First-principles data

Crystal  Space group  Case  Functional  Remark  Result  observed
SrLa3Se4  Cmmm  -  r2SCAN+rVV10  -  electrons per atom (filled shells, La 5d) 2.1; electrons per atom (filled shells, La 4f) 0.2; band centre from the Fermi level (filled shells, La 4f) -2.48 eV; electrons per atom (filled shells, Se 4p) 4.7; band centre from the Fermi level (filled shells, Se 4p) -4.38 eV  -
monoclinic La12Co5Ni  C2/m, #12  -  r2SCAN+rVV10  -  states at the Fermi level 0.96 per eV per atom  -
rhombohedral Ca3NiMnO6  R-3c, #167  -  r2SCAN+U  -  energy above hull 2 meV/atom; density 4.34 g/cm³  -
Ca2Mg6Sn3  P-62m  -  r2SCAN  -  states at the Fermi level per eV per atom of its element (Ca 3d) 0.35; states at the Fermi level per eV per atom of its element (Sn 5s) 0.013; states at the Fermi level per eV per atom of its element (Sn 5p) 0.30  -
tetragonal La2TiCuAs2O2  P-4m2, #115  -  r2SCAN  -  electrons per atom (filled shells, O 2p) 4.7; band centre from the Fermi level (filled shells, O 2p) -4.63 eV  -
trigonal Rb3Mn2SnCl9  P-3m1, #164  -  r2SCAN+U+rVV10  -  volume 27.9 Å³ per atom  -
Pa-3 PtP2(100)/I4/mmm SnF4(001)  -  -  r2SCAN+rVV10 with HSE06 band edges  -  valence offset (film less substrate) 4.77 eV; conduction offset (film less substrate) 0.98 eV  -
Ca4Bi2O  I4/mmm  +4.5% biaxial strain in the (100) plane, other dimensions held  SOGGA11-X  -  calculated band gap 2.63 eV  -
In7GaAs8  F-43m  (110) surface  r2SCAN+rVV10  -  surface energy 0.70 J/m²  -
tetragonal CaFe2As2 (Ca122)  I4/mmm, #139  (001) facet, terminated by a half layer of Ca, with As beneath  r2SCAN  -  tensile surface stress averaged over directions -0.3 N/m  -
amorphous Si62Al20K13Zr5 oxide  -  -  r2SCAN with HSE06's shift  a learned potential made the glass  calculated Tauc gap 5.952 eV; refractive index at 633 nm 1.509  -
δ-strontium metasilicate  -  Li-on-Sr substitution, 2i Wyckoff site with reduced coordinates (0.41, 0.77, 0.35)  r2SCAN with HSE06 band edges  further charges may be stable  transition level above valence band (0/-1) 1.61 eV; transition level below conduction band (0/-1) 4.58 eV  -
triclinic NaNd(SO4)2  P-1, #2  for T = 300 K  r2SCAN  -  lattice thermal conductivity 1.6 W/(m K); isotopically pure lattice thermal conductivity 1.6 W/(m K); lattice thermal conductivity in 100 nm grains 1.3 W/(m K); lattice thermal diffusivity 0.72 mm²/s; isochoric heat capacity 2.16 MJ/(m³ K)  -
triclinic C12H20CoN10O6  P-1, #2  -  r2SCAN+rVV10  -  electron mass (at 12° from [01−1]) 6.9 m_e; electron mass (at 18° from [011]) 34 m_e  -
Pm-3m NbIr3(100) contact on Fm-3m LiI(100)  -  -  r2SCAN+rVV10 with HSE06 band edges  this method failed a lab check: a barrier's change between two metals on one substrate  electron barrier 2.35 eV; hole barrier 2.61 eV  -
monoclinic K3Nd(PO4)2  P21/m, #11  -  r2SCAN  -  shear modulus 26.6 GPa; Young's modulus 69.2 GPa; Poisson ratio 0.30; density 3.74 g/cm³; hydrostatic bulk modulus 56.6 GPa; universal anisotropy index 1.3  density 3.75 g/cm³ (monoclinic, from lattice constants)
tetragonal Pd2TiSb  P4/mmm, #123  -  r2SCAN  -  electrons per atom (filled shells, Sb 5p) 3.5; band centre from the Fermi level (filled shells, Sb 5p) -4.28 eV  -
orthorhombic TaFeSi  Pnma, #62  NSP calculation  r2SCAN  -  density 11.14 g/cm³; cohesive energy 6.24 eV/atom; states at Fermi level 0.712 per eV per atom  -
orthorhombic BaRhIrSn2  F222, #22  -  r2SCAN  -  volume 24.2 Å³ per atom  -
orthorhombic BaSi2 (barium disilicide)  Pbcm, #57  -  LAK  -  energy of formation -0.33 eV per atom  BaSi2 (Pnma): formation enthalpy -140 kJ/mol (powder, Knudsen effusion vapour pressures)
4H-SiC  P63mc  B on C's site next to interstitial C  r2SCAN  -  metastable transition level above valence band (0/-1) 1.91 eV  -
monoclinic ordered Ge0.5Sn0.5SSe  Cm, #8  -  rVV10  -  energy of formation -0.27 eV per atom  -
monoclinic Rb2RuO2F4  C2/m, #12  -  r2SCAN shifted to the HSE06 gap  -  refractive index at 589 nm (at 40° from c) 1.61; refractive index at 589 nm (along b) 1.63; refractive index at 589 nm (at 41° from a) 2.30  -
PtAg2Zn5  I4/mmm  -  r2SCAN  -  plasma frequency 7.54 eV; rms Fermi velocity 11.3 ×10⁵ m/s; resistivity times mean free path 10.2 ×10⁻¹⁶ Ω m²; lowest plasma frequency 6.80 eV; highest plasma frequency 7.88 eV; resistivity times mean free path along best axis 9.47 ×10⁻¹⁶ Ω m²  -
cubic CsAuSiTe3  P213, #198  temperature: 300  r2SCAN+rVV10  -  lattice thermal conductivity along c at 300 K by the Boltzmann equation in r2SCAN 0.21 W/(m K)  -
cubic Cd6PdO8  Fm-3m, #225  -  r2SCAN  -  electron density of states mass 0.23 m_e; effective density of conduction states at 300 K 2.7e+18 per cm³; distance to the next conduction band 1.80 eV; hole mass 1.1 m_e; hole density of states mass 2.3 m_e; effective density of valence states at 300 K 9e+19 per cm³  -
monoclinic LiAgV2O4F4  P2/c, #13  -  r2SCAN+SOC  The holes are so heavy that they may hop rather than move in bands, which the calculation assumes  undoped Seebeck coefficient (900 K) -248 μV/K  -
monoclinic Li2Ca6Mg3ZrS12  Cm, #8  -  r2SCAN+rVV10  -  static permittivity that screens a point charge 15.6  -
tetragonal ordered AlP0.8As0.2  I-4, #82  under an applied pressure of 1 GPa  r2SCAN  -  volume 20.7 Å³ per atom  -
monoclinic NaPaBr6  C2/m, #12  -  r2SCAN+rVV10  -  effective density of valence states at 300 K 4.7e+20 per cm³; distance to the next valence band 0.00 eV  -
interface between crystalline AlRu and amorphous Al2O3  -  -  r2SCAN  a learned potential made the glass; this method failed its lab check  effective work function 4.426 eV  -
monoclinic MnFeB2  P21/m, #11  -  r2SCAN  -  log moment slope with log volume 1.51; hydrostatic bulk modulus 229 GPa  -